Formula & Space group & System & Functional & Remark & Result & measured \\
\hline
1T-platinum disulfide & - & - & DFT (r2SCAN) & - & hole effective mass in the Fröhlich model 0.61 m₀; m$_e$* (Fröhlich model) 0.34 m₀ & - \\
BaMgAsF & P4/nmm & at 300 K & DFT (r2SCAN) & - & median group speed of heat-carrying modes in the direction of poorest heat conduction 2.1 km s⁻¹; median relaxation time of heat-carrying phonons along the lowest-κ direction 48 ps & - \\
YMgFe & Cmcm & - & DFT (r2SCAN) & - & intraband plasma frequency 3.04 eV; square root of the mean-square Fermi velocity 3.59 ×10⁵ m/s; ρ$_0$ × λ 22.4 ×10⁻¹⁶ Ω m²; minimum plasma energy ħω_p 1.46 eV; largest principal plasma frequency 3.93 eV; product of bulk resistivity and mean free path (ρ$_{0λ}$) along the optimal axis 14.2 ×10⁻¹⁶ Ω m² & - \\
Y$_2$BiGaS$_6$(20-1) surface & P2$_1$/m & outermost layer S, subsurface Bi & r²SCAN+rVV10 & - & surface energy γ 0.36 J/m^2 & - \\
K4InBrCl4 & Cm & +2.4% biaxial strain in the (001) plane, other dimensions held & SOGGA & - & harmonic average of the effective mass of holes over crystal directions 1.052 m₀ & - \\
EuCdB$_5$O$_{10}$ & P2$_1$/c & - & DFT (r2SCAN) & - & mean on-site interatomic force constant (IFC) for Eu 182 N/m; mean on-site interatomic force constant (IFC) for Cd 167 N/m; mean on-site interatomic force constant (IFC) for B 554 N/m; mean on-site interatomic force constant (IFC) for O 391 N/m & - \\
Ba$_{0.9}$Ti$_{0.1}$O$_{1.1}$ gate dielectric on GaN & - & - & r²SCAN with hybrid band edges & a learned potential made the glass; this method failed a lab check: barrier for electrons & conduction band offset (CBO, Ba$_{0.9}$Ti$_{0.1}$O$_{1.1}$ minus GaN) 1.065 eV & - \\
A15 Nb$_3$Ir & - & - & vdW-DF3-opt2 & - & formation energy -0.42 eV atom⁻¹ & - \\
Sc2BiSbTe6 & Pm & - & HSEsol & - & calculated direct band gap 1.169 eV; harmonic average of the effective mass of holes over crystal directions 0.544 m₀ & - \\
NbSiTe & P4/nmm & - & r²SCAN+rVV10 & - & avg. Bader charge (Nb) 1.09 e; avg. Bader charge (Si) -0.43 e; avg. Bader charge (Te) -0.66 e & - \\
HgCd$_2$SeS$_2$ & Cmc2$_1$ & - & derived from AMSET without the carriers' screening of phonons (r²SCAN's bands fitted to HSE06's, with spin-orbit coupling), and from the phonons' Boltzmann equation (r²SCAN+rVV10) & - & peak p-type ZT at 600 K with the lattice thermal conductivity scaled from 300 K 0.59 & - \\
Bi$_2$GeO$_5$ & Cmc2$_1$ & - & DFT (r2SCAN) & signs depend on the cell's orientation & electro-optic coefficient r$_{23}$ 8.91 pm/V; electro-optic coefficient r$_{42}$ 7.01 pm/V; electro-optic coefficient r$_{33}$ 4.66 pm/V; electro-optic coefficient r$_{13}$ 3.95 pm/V; electro-optic coefficient r$_{51}$ 2.20 pm/V & - \\
MnTi$_2$GeO$_6$ & R3 & for T = 300 K & r²SCAN+U & - & median group speed of heat-carrying modes in the direction of poorest heat conduction 1.3 km s⁻¹; median relaxation time of heat-carrying phonons along the lowest-κ direction 1.0 ps & - \\
LaYZn2As2O2 & P4mm, tetragonal & Va_As defect, site 1a at 0 0 0.46 & DD-RSH-CAM & - & charge-state transition level (+/0) referenced to the VBM 1.32 eV; charge-state transition level (+/0) under the CBM 0.46 eV; charge-state transition level (0/-) referenced to the VBM 1.39 eV; charge-state transition level (0/-) under the CBM 0.39 eV; charge-state transition level (-/2-) referenced to the VBM 1.59 eV; charge-state transition level (-/2-) under the CBM 0.20 eV & - \\
ScGe$_2$ (scandium digermanide) & Cmcm & - & DFT (r2SCAN) & - & calculated band gap 0.00 eV & band gap 0 eV (a metal, no gap) \\
TlPb$_2$YBr$_8$ & P2/m & - & hybrid DFT (HSE06) & - & calculated band gap 3.44 eV & - \\
Li3FeO4 & P2/c & - & r²SCAN with spin–orbit coupling & - & magnetocrystalline anisotropy coefficient 0.039 MJ/m³; E$_{MCA}$ 0.016 meV per magnetic atom & - \\
Ba2Sr2Bi2Se & I4/mmm & - & r²SCAN+rVV10 & - & number of 4p electrons per selenium atom in filled states 5.4; DOS-weighted average of E − E$_{VBM}$ over occupied Se 4p states -3.47 eV & - \\
NaHf$_4$N$_5$ & R-3m & - & DFT (r2SCAN) & - & volume per atom 12.2 Å³/atom & - \\
LiOH & P4/nmm & - & vdW-DF-cx & - & cell parameter a 3.568 Å; c lattice constant 4.321 Å & a = 3.55, c = 4.33 Å (PH4I type (B10)) \\
Bi2ZnPtO6 & P21/c & - & DFT (r2SCAN) & - & shear modulus μ 47.2 GPa; elastic modulus (E) 124 GPa; Poisson coefficient 0.31; calculated density 10.1 g cm⁻³; incompressibility K 110 GPa; universal elastic anisotropy index 0.68 & - \\
Hf$_4$IrGa$_3$ & Pmm2 & - & DFT (r2SCAN) & - & free-carrier plasma energy without interband screening 3.49 eV; minimum unscreened ħω_p over polarizations 2.22 eV; lowest plasmon energy 16.85 eV; Q$_{LSP}$ (−ε′/ε″) at 633 nm 0.14; solar absorptance at zero transmittance 43 %; visible light transmission (VLT) through a 10 nm film 28 % & - \\
PtPb$_3$Bi(210) surface & P4$_2$/mnm & outermost layer Pb, subsurface Pb and 2 Pb & r²SCAN+rVV10 & - & E$_{vac}$ − E$_F$ 3.89 eV & - \\
K$_2$Re$_3$S$_6$ & C2/c & - & DFT (r2SCAN) & - & mean atoms-in-molecules (AIM) basin volume for K 20.9 Å³; mean atoms-in-molecules (AIM) basin volume for Re 13.4 Å³; mean atoms-in-molecules (AIM) basin volume for S 26.5 Å³ & - \\